Simulation summary

| Formula | Symmetry | Case | Functional | Result | experiment |
|---|---|---|---|---|---|
| Cs₃PO₄ (cesium phosphate) | #62 | - | r2SCAN meta-GGA | mean Bader charge (Cs) 0.86 e; mean Bader charge (P) 3.82 e; mean Bader charge (O) -1.60 e | - |
| monoclinic aluminum niobate | - | - | r2SCAN meta-GGA | field gradient Vzz (Al) 0.38 ×10²¹ V/m²; field gradient's asymmetry (Al) 0.42; quadrupole coupling size (Al) 1.33 MHz; highest NQR line (Al) 0.388 MHz; field gradient Vzz (Nb) -9.57 ×10²¹ V/m²; field gradient's asymmetry (Nb) 0.71 | - |
| tetragonal AlInAs₂(100) [zincblende (110)]/rhombohedral InSe(0001) | - | - | r2SCAN+rVV10 with HSE06 band edges | valence offset (film less substrate) 0.459 eV; conduction offset (film less substrate) 0.733 eV | - |
| MgIn | #8 | - | r2SCAN meta-GGA | energy of formation -0.09 eV per atom | - |
| Ba₂AuSnSe₅ | #36 | - | r2SCAN+rVV10 | nearest neighbours (Au–Se) 2.46 Å; nearest neighbours (Sn–Se) 2.64 Å; nearest neighbours (Ba–Se) 3.22 Å | - |
| BaTeI | #71 | - | EV93 | hole mass (harmonic mean over directions) 1.506 m_e | - |
| RhCu₃ | #139 | - | MACE-MPA-0 (machine-learned potential) | volume 12.6 Å³ per atom | - |
| CaAc₂H₈ | #71 | - | r2SCAN meta-GGA | field gradient Vzz (Ca) 2.01 ×10²¹ V/m²; field gradient's asymmetry (Ca) 0.36; quadrupole coupling size (Ca) 1.98 MHz; highest NQR line (Ca) 0.419 MHz; field gradient Vzz (Ac) -10.4 ×10²¹ V/m²; field gradient's asymmetry (Ac) 0.68 | - |
| Sc₅RhGa₄ | #123 | - | r2SCAN meta-GGA | electrons per atom (filled shells, Sc 3d) 1.9; band centre from the Fermi level (filled shells, Sc 3d) -2.10 eV; electrons per atom (filled shells, Rh 4d) 8.4; band centre from the Fermi level (filled shells, Rh 4d) -2.88 eV; electrons per atom (filled shells, Ga 4s) 1.2; band centre from the Fermi level (filled shells, Ga 4s) -6.76 eV | - |
| V₆O₇F₅ | #1 | - | r2SCAN+U | electron mass (at 7° from [1−11]) 3.8 m_e; electron mass (at 28° from [1−1−1]) 5.0 m_e; electron mass (at 19° from [110]) 7.7 m_e | - |
| Cd₄BeSe₅ | #82 | - | r2SCAN meta-GGA | powder d 19.8 pm/V; largest d with pump and harmonic polarised alike 27.1 pm/V; Miller ratio 0.128 pm/V | - |
| ilmenite-type TiSnO₃ | #148 | point defect N_O, optimal growth conditions for forming the defect | r2SCAN+rVV10 with HSE06 band edges | formation energy with Fermi level at valence band top (charge 0) 2.20 eV; formation energy with Fermi level at valence band top (charge -1) 2.21 eV | - |
| Zr₂GaGe | #11 | - | r2SCAN meta-GGA | shear modulus 81.9 GPa; Young's modulus 203 GPa; Poisson ratio 0.24; density 7.12 g/cm³; hydrostatic bulk modulus 129 GPa; universal anisotropy index 0.77 | - |
| ordered Ba₀.₅Ca₀.₅CO₃ | #11 | - | r2SCAN meta-GGA | spontaneous polarisation 0.0 μC/cm² | - |
| Na₂SO₃ (sodium sulfite) | #147 | - | PET-OMATPES (a learned potential that was trained on r2SCAN), at its own relaxed structure and not DFT's | volume 12.8 Å³ per atom | volume 13.10 Å³/atom (diffraction) |
| MgZr₂Ag | #99 | - | r2SCAN meta-GGA | colour CIELAB (L*) 82; colour CIELAB (a*) 1; colour CIELAB (b*) 4; colour CIELAB (C*) 4 | - |
| ZnAs₂ (zinc diarsenide) | #14 | point defect Hᵢ | r2SCAN with HSE06 band edges | transition level above valence band (+1/-1) 0.54 eV; transition level below conduction band (+1/-1) 0.38 eV | - |
| PbSn₉O₂₀ | #65 | - | r2SCAN+rVV10 | density 7.25 g/cm³; energy above competing phases 4 meV/atom; cohesive energy 4.90 eV/atom | - |
| Cs2MoI2Cl4 | I4/mmm | - | r2SCAN+U+rVV10 | net moment 0.00 μB per atom | - |
| Na2ZrF6 | P-31m | neutral Ar interstitial, 27-atom cell | r2SCAN meta-GGA | calculated widest gap near the Fermi level 7.196 eV; calculated gap between filled and empty levels 7.196 eV | - |
| SrAl₂Te₄ | #97 | - | r2SCAN+rVV10 | quadrupole coupling size (Al) 1.46 MHz; highest NQR line (Al) 0.433 MHz; field gradient Vzz (Te) -24.6 ×10²¹ V/m²; field gradient's asymmetry (Te) 0.42 | - |
| ilmenite-type CuVO₃ | #148 | point defect Oᵢ, optimal growth conditions for forming the defect | r2SCAN with HSE06 band edges | formation energy with Fermi level at valence band top (charge 0) 3.64 eV; formation energy with Fermi level at valence band top (charge -2) 4.87 eV | - |
| zeta-Ti₄N₃ | - | - | r2SCAN meta-GGA | resistivity rise at 300 K 0.46 % per K; resistivity at 77 K 2.5 μΩ cm; resistivity of 8nm wire along best of three axes at 300 K 45 μΩ cm; current weighted mean free path at 300 K 3.7 nm; Drude lifetime at 300 K 9.2 fs; electronic thermal conductivity by Wiedemann Franz at 300 K 18 W/(m K) | - |
| cubic Pd₁₃Te₃(100) on a cubic TiW(100) [bcc (100)] substrate, coincidence cell 2 | - | - | r2SCAN+rVV10 | work of separation 5.18 J/m²; shortest distance across 2.58 Å; contact potential 0.888 eV | - |